DFT results

compound	symmetry	case	method	remark	result	measured
SrTh(O2)3	Pm-3	-	DFT-r2SCAN	-	formation energy -2.30 eV per atom	-
CsCl-type ScPd	-	-	PET-OMAD-S (machine-learned potential)	-	bulk modulus 113 GPa	-
Pb3Sb2Se5Br2	P-3m1	-	DFT-r2SCAN	-	electron effective mass 0.23 electron masses	-
Ga3As2Sb	I-4m2	lattice fixed to that of Al3As2Sb	DFT-r2SCAN	-	mean distance to the nearest neighbour 2.512 Å; mean distance from the Ga site to its 4 nearest neighbours 2.533 Å	-
double perovskite Ba2YbNbO6	-	-	DFT-r2SCAN	-	largest atomic moment 0.94 μB	-
SrMg(CO3)2	R-3	-	DFT-r2SCAN	-	magnetic moment 0.00 μB per atom	-
NaAs	P21/c	-	DFT-HSE06	-	calculated band gap 1.19 eV	-
Tl2LaICl4	P4/mmm	-	DFT-PBEsol	-	static dielectric constant 26.8	-
Tl2BaSnSe4	I-42m	-	r2SCAN+rVV10	-	volume 30.1 Å³ per atom	-
SrPb2F6	P-62m	-	DFT-HSE06	-	magnetic moment 0.00 μB per atom	-
WC-type ZrTe	-	-	PET-OMAD, quasi-harmonic to first order (on a structure that the potential relaxed and DFT didn't)	-	mean linear thermal expansion at 300 K by a learned potential 9.3 10⁻⁶/K; mean Grüneisen parameter at 300 K by a learned potential 1.57; thermal expansion along a at 300 K by a learned potential 9.1 10⁻⁶/K; thermal expansion along b at 300 K by a learned potential 9.1 10⁻⁶/K; thermal expansion along c at 300 K by a learned potential 9.6 10⁻⁶/K	-
MgRuGe	I4mm	-	r2SCAN+rVV10	-	formation energy -0.33 eV per atom	-
spinel-type HgAl2Se4	-	-	DFT-HSE06	-	formation energy -0.79 eV per atom	-
DyAuIn	P-62m	-	PBEsol, harmonic	-	top of the phonon spectrum by PBEsol 173 cm⁻¹; most imaginary phonon (negative, or 0 if there is none) by PBEsol 0 cm⁻¹; lowest optical phonon at Γ (negative if imaginary) by PBEsol 70 cm⁻¹; mean frequency of Au's vibrations by PBEsol 85 cm⁻¹; root-mean-square displacement of Au along one axis at 298 K by PBEsol 0.094 Å; root-mean-square displacement of Au along one axis at 0 K by PBEsol 0.0346 Å	-
fluorite-type PtGa2	-	lattice fixed to that of AuGa2	DFT-PBEsol	doubtful	phonon-limited resistivity at 300 K 16.2 μΩ cm	unstrained PtGa2 (Fm-3m): resistivity = 19.05 μΩ cm (single crystal, 293 K, four-probe)
BaGa2Se4	Cccm	-	r2SCAN+rVV10	-	magnetic moment 0.00 μB per atom	-
NiGa	Pm-3m	lattice fixed to that of RuGa	DFT-PBEsol	-	magnetic moment 0.00 μB per atom	-
C6H9PN2	Cm	-	r2SCAN+D4	-	magnetic moment 0.00 μB per atom	-
orthorhombic Ti3Sn	-	NSP calculation	DFT-PBE	-	formation energy -0.30 eV per atom	-
YSc3In4Al4N12	P3m1	-	DFT-r2SCAN	-	formation energy -1.02 eV per atom	-
KBa4Zn2Al3Bi	P-6m2	-	BEEF-vdW	-	formation energy -0.37 eV per atom	-
Co3NiPtCu	C2	transition: Curie	PBE force theorem, mean field	-	mean-field Curie temperature by the force theorem 1238 K	-
LaB2C2	P4/mbm	-	DFT-PBEsol	-	density of states within about 0.2 eV of the Fermi level 0.197 states/eV per atom; shear modulus (Hill average) 121.7 GPa; Young's modulus (Hill average) 295.8 GPa; elastic constant C11 438.1 GPa; elastic constant C12 179.1 GPa; elastic constant C13 57.99 GPa	-
Cu3TaTe2Se2	Cmm2	gap: HSE06, wavelength: 589, thickness: 500	r2SCAN with independent particles and HSE06's gap, where absorption reaches 1 per μm	by direct transitions alone, 0.73 eV above the indirect gap	photon energy at which absorption reaches 1 per μm 2.62 eV	-
ordered BaZr0.5Ti0.5O3	P4/mmm	biaxial ε∥ = -1%, (001) plane	DFT-PBE	-	lattice constant a 5.765 Å; lattice constant c 4.182 Å; density 6.091 g/cm³; mean distance to the nearest neighbour 2.191 Å; shortest distance from Ba to its first shell of neighbours 2.882 Å; longest distance from Ba to its first shell of neighbours 2.921 Å	-
SbBO3	R3c	-	rev-vdW-DF2	-	magnetic moment 0.00 μB per atom	-
TlHCO2	Cmcm	-	DFT-HSE06	-	calculated least direct gap 4.36 eV	-
ordered Sc0.5In0.5N	P4/mmm	-	DFT-HSE06	-	calculated band gap 1.33 eV	-
YMnIn	Imma	transition: Néel	PBE force theorem	-	Curie-Weiss temperature by the force theorem -292 K	-
Pd	Fm-3m	-	DFT-r2SCAN	-	elastic Debye temperature 249.8 K	Debye temperature = 275 K (fcc, 298 K, calorimetric)
wurtzite ZnO	-	under an applied pressure of 8 GPa	GW (G0W0 from PBE)	-	calculated band gap 2.20 eV	ZnO (P63mc) at ambient pressure: band gap = 3.3 eV (298 K)
C5H6S2Cl2	P21/m	-	r2SCAN+D4	-	density 1.75 g/cm³; energy above competing phases 109 meV/atom	-